Computed values

chromium(III) metaphosphate [P21/c, no. 14], at 600 K by r2SCAN+U → volumetric heat capacity at constant volume 2.35 MJ/(m³ K)
IrPtNiSi3 [R3m, no. 160] by LDA → calculated band gap 0.00 eV
YbInBr3 [Cmcm, no. 63] by r2SCAN+rVV10 → c-axis hole effective mass 44 mₑ, hole effective mass along the a axis 46 mₑ
ReSi [P213] by PBEsol → G-modulus 103 GPa, Young's modulus of elasticity 274 GPa
Ga4In3N7 [R3m] by r2SCAN → volume 13.1 Å3/atom
monolayer GaSe on Cr(110) by r2SCAN+rVV10 → unrelaxed interfacial cleavage energy 1.352 J/m2, interfacial spacing 2.293 angstrom, contact work function 5.037 eV, vacuum level (VL) shift due to the added sheet -0.763 eV
Ge2H12B2N2 [P21/c], at 2 GPa by evGW0@PBEsol → calculated band gap 5.71 eV
BaPd2As2 [I4/mmm, no. 139] by r2SCAN → volume 21.2 Å3/atom
orthorhombic Nd2TiO5 by HSE06 → ε_inf 3.90, refractive index n 1.98, birefringence magnitude 0.021, reflectivity below the band gap 0.108, high-frequency polarizability α∞ 13.9 Å³ per formula unit
CsCl-type rhodium aluminide, holes by HSE06 + SOC → S (600 K, doping 1e+18 cm⁻³) -6 uV/K, S (600 K, doping 1e+19 cm⁻³) -6 uV/K, S (600 K, doping 1e+20 cm⁻³) -6 uV/K, S (600 K, doping 1e+21 cm⁻³) -5 uV/K
NiIr3Si2 [P-4m2, no. 115] by r2SCAN → calculated band gap 0.00 eV
Na2Li5Sn4 [R-3m, no. 166] by r2SCAN → interband part of Im ε(ω) at a photon energy of 3 eV 14, interband part of Im ε(ω) at a photon energy of 5 eV 4.2
a-Si36.36N18.18O45.45, Cu interstitial (Cu(i)), mean over sites by HSE06 (remark: this method missed its lab check in oxides; a learned potential made the glass; HSE06 spreads holes too much in silica; only 3 of 6 sites gave a value; often inside a band) → vertical level position in the gap measured from EV, charge change +1 to +2 -1.31 eV, +1 → +2 charge transition level below the conduction band bottom, atoms fixed in the relaxed structure of charge state +1 6.59 eV
Ca4ZnSn2 [R-3m, no. 166] by r2SCAN → electronic density of states N(EF) with SO coupling 0.06 per eV per atom
BaCu2GeS4 [P3121, no. 152] by HSEsol → volume 21.1 Å3/atom; vs measured: BaCu2GeS4 (P31): volume 21.65 Å³/atom (diffraction)
BiSc8S4 [I4/m, no. 87] by r2SCAN → S 3p electron count per atom (filled states) 4.7, occupied S 3p band centre relative to EF -5.50 eV
KPbYBr6 [P-31c, no. 163] by r2SCAN shifted to the HSE06 gap + SOC → photon energy at which the direct absorption coefficient reaches 1 μm⁻¹ 4.25 eV, calculated optical absorption onset relative to Eg 0.13 eV, photon energy at which the direct absorption coefficient reaches 10 μm⁻¹ 4.25 eV, direct absorption coefficient at 589 nm 0.00 per μm, ideal solar cell efficiency η (thickness L = 0.5 μm, direct absorption) 0.0 %
V2MnCo9 [P4/mmm, no. 123], neutral Co-on-Mn antisite defect (Co(Mn)), 48-atom cell, from the pure elements by PBEsol → E_form 0.63 eV
P4/nmm Bi2OS2(001) on Cmc21 SrBi2Ta2O9(100) by r2SCAN+rVV10 → shortest interatomic distance across the interface 2.69 angstrom
Hf2Co2SnSb [P-4m2, no. 115] by r2SCAN (remark: the magnetic order is undecided) → total magnetic moment per atom 0.00 μ_B/atom
KGeSb [P3m1, no. 156] by HSE12 → calculated band gap 0.68 eV
RbLiGa2Br8 [R-3] by r2SCAN+rVV10 → zz component of the Rb electric-field-gradient tensor in its principal axis system 0.164 ×10²¹ V/m², rubidium electric field gradient (EFG) asymmetry parameter 0.00, Rb NQCC (absolute value) 0.531 MHz, maximum rubidium nuclear quadrupole resonance (NQR) frequency 0.265 MHz, zz component of the Li electric-field-gradient tensor in its principal axis system -0.009 ×10²¹ V/m², lithium electric field gradient (EFG) asymmetry parameter 0.00
GeSi3C4 [Pmn21, no. 31] by HSE06 → calculated lowest direct bandgap 3.49 eV, calculated electronic band gap Eg with SOC included 3.23 eV, ρ 3.99 g cm⁻³, formation energy ΔEcp relative to the most competing phases 100 meV/atom
Ge2O3(TeO3) [Cm, no. 8] by r2SCAN → volume 11.3 Å3/atom
rock-salt protactinium mononitride by r2SCAN → G-modulus 101 GPa, Young's modulus of elasticity 265 GPa, Poisson ratio 0.31, ρ 13.5 g cm⁻³, bulk modulus (K) 234 GPa, universal anisotropy index A^U 0.65
MgHg3Te4 [I-42m, no. 121], holes by r2SCAN + SOC (remark: The undoped crystal's own electrons and holes change the coefficient by 10 μV/K or more up to 10¹⁸ per cm³ at 300 K, up to 10¹⁹ at 600 K and up to 10¹⁹ at 900 K, and the second set's often at heavier doping and lower temperature too. Those values, of which some even have their sign reversed, hang on the gap, and on giving electrons and holes the same relaxation time. r2SCAN usually makes a gap too narrow. HSE06 gives these bands a gap of 0.54 eV) → S (900 K, doping 1e+18 cm⁻³) -86 uV/K, S (900 K, doping 1e+19 cm⁻³) 140 uV/K, S (900 K, doping 1e+20 cm⁻³) 224 uV/K, S (900 K, doping 1e+21 cm⁻³) 90 uV/K
Na2PbTcCl8 [P2/m, no. 10] by r2SCAN+rVV10 → mean Bader atomic volume of sodium 9.3 Å³, mean Bader atomic volume of lead 24.8 Å³, mean Bader atomic volume of technetium 12.5 Å³, mean Bader atomic volume of chlorine 32.0 Å³
Cu4Ga3AlSe8 [P1], (10-1) surface, ending in Cu2Ga2Se4 over Cu2GaAlSe4 and, on the other side, ending in Cu2GaAlSe4 over Cu2Ga2Se4 by r2SCAN → avg. surface energy γs 0.44 J/m2, tensile surface stress averaged over both faces and all in-plane directions 0.6 N/m
MnFe14Si [Cmmm, no. 65] by r2SCAN → net magnetization 2.41 T, spin polarization P at the Fermi energy -44 %
Mg5Rh4Ga2 [P-1] by r2SCAN → colour parameter L* 79, CIELAB a* -1, CIELAB b* 6, colour coordinate C* (CIELAB) 6
La4Si2O7S3 [I41/amd, no. 141], H interstitial (H(i)), in the growth that favours it most by r2SCAN with HSE06 band edges → formation energy ΔEf with the Fermi level at the center of the bandgap 1.10 eV
LaAgGeTe3 [P21/m, no. 11] by HSE06 → calculated lowest direct bandgap 1.62 eV, calculated electronic band gap Eg with SOC included 1.30 eV, calculated min. direct gap (incl. SOC) 1.46 eV